First-principles data

According to DFT-r2SCAN, orthorhombic HfZr2N4 [Pnma, orthorhombic] has a volume per atom of 12 A^3/atom.

At the DFT-r2SCAN level, tetragonal Tc3Co4Si [I4/mmm, tetragonal] shows a volume per atom of 12 A^3/atom.

According to DFT-r2SCAN, monoclinic CsGaS3 [P21/c, monoclinic] has a volume per atom of 30 A^3/atom.

At the DFT-r2SCAN level, YIn5 [Cmmm] shows a volume per atom of 25 A^3/atom.

According to DFT-PBEsol, trigonal ordered Cd0.5Zn0.5S [P3m1, trigonal] ((0001)-plane biaxial strain: -1%) has a volume per atom of 22 A^3/atom.

According to DFT-r2SCAN, SrCu5P3 [Cmcm] has a volume per atom of 15 A^3/atom.

At the DFT-r2SCAN level, rhombohedral TiMoN2 [R-3m, rhombohedral] shows a volume per atom of 10 A^3/atom.

According to DFT-PBEsol, tetragonal Os2MnCoSn8 [P4212, tetragonal] (superlattice with a 2 + 2 repeat) has a volume per atom of 19 A^3/atom.

At the OFR2 level, fluorite-type PtAl2 [Fm-3m, cubic] shows a volume per atom of 17 A^3/atom. When it is measured, the volume is 17.20 Å³/atom (diffraction).

At the PET-OMAD-S+D3(BJ) (machine-learned potential) level, Sc2S2Se [R3m] shows a volume per atom of 20 A^3/atom.

At the r2SCAN+U level, triclinic Cr5(PO4)4 [P-1, triclinic] shows a volume per atom of 12 A^3/atom.

According to vdW-DF2, tetragonal RhCu2 [I4/mmm, tetragonal] has a volume per atom of 14 A^3/atom.

According to DFT-r2SCAN, tetragonal SrPd2InGa [P4/nmm, tetragonal] has a volume per atom of 21 A^3/atom.

At the MACE-MPA-0 (a learned potential that was trained on PBE), at its own relaxed structure and not DFT's level, orthorhombic LuSi [Cmcm, orthorhombic] shows a volume per atom of 21 A^3/atom.

At the r2SCAN+rVV10 level, monoclinic C18H16FNO2 [P21, monoclinic] shows a volume per atom of 9 A^3/atom.

According to DFT-r2SCAN, InAl5As3Sb3 [P3m1] has a volume per atom of 27 A^3/atom.

At the DFT-r2SCAN level, Sc15W16MoN48 [P1] shows a volume per atom of 12 A^3/atom.

At the r2SCAN+rVV10 level, trigonal Ag6Br5F [P3m1, trigonal] shows a volume per atom of 25 A^3/atom.

At the r2SCAN+U+rVV10 level, Ni(NH3)2C2O4 [C2/c] shows a volume per atom of 10 A^3/atom. When it is measured, the volume is 10.17 Å³/atom (293 K, diffraction).

According to DFT-r2SCAN, orthorhombic Sc2IrCoGa4 [Amm2, orthorhombic] has a volume per atom of 16 A^3/atom.

According to r2SCAN+rVV10, Rb2UPu2S6 [C2/m] has a volume per atom of 31 A^3/atom.

At the DFT-r2SCAN level, orthorhombic Mo2TiVO8 [Cmmm, orthorhombic] (remark: not the ground state) shows a volume per atom of 11 A^3/atom.

At the DFT (LDA) level, cubic HfTa3CN3 [Pm-3m, cubic] shows a volume per atom of 11 A^3/atom.

At the r2SCAN+rVV10 level, orthorhombic Nb(S2)(P2S6) [Cmce, orthorhombic] shows a volume per atom of 26 A^3/atom. Experiment gives it a volume of 25.61 Å³/atom (diffraction).

At the DFT-r2SCAN level, monoclinic Sc2PdGe [P21/m, monoclinic] shows a volume per atom of 19 A^3/atom.

According to DFT-r2SCAN, monoclinic Ba2Pd6SnSb [C2/m, monoclinic] has a volume per atom of 24 A^3/atom.

According to r2SCAN+rVV10, trigonal CuBiSb2 [P-3, trigonal] has a volume per atom of 27 A^3/atom.

At the DFT-r2SCAN level, orthorhombic Tm2NiSn6 [Cmmm, orthorhombic] shows a volume per atom of 24 A^3/atom.

According to DFT-r2SCAN, ZrZnCoAl [F-43m] has a volume per atom of 15 A^3/atom.

According to DFT-r2SCAN, orthorhombic HfCo6Al5 [Cmmm, orthorhombic] has a volume per atom of 12 A^3/atom.

At the HSE06+D3 level, orthorhombic Te2SO7 [Pmn21, orthorhombic] shows a volume per atom of 14 A^3/atom. Measurements on it find a volume of 14.33 Å³/atom (diffraction).

At the r2SCAN+rVV10 level, Ba2YAlSe5 [P-1] shows a volume per atom of 29 A^3/atom.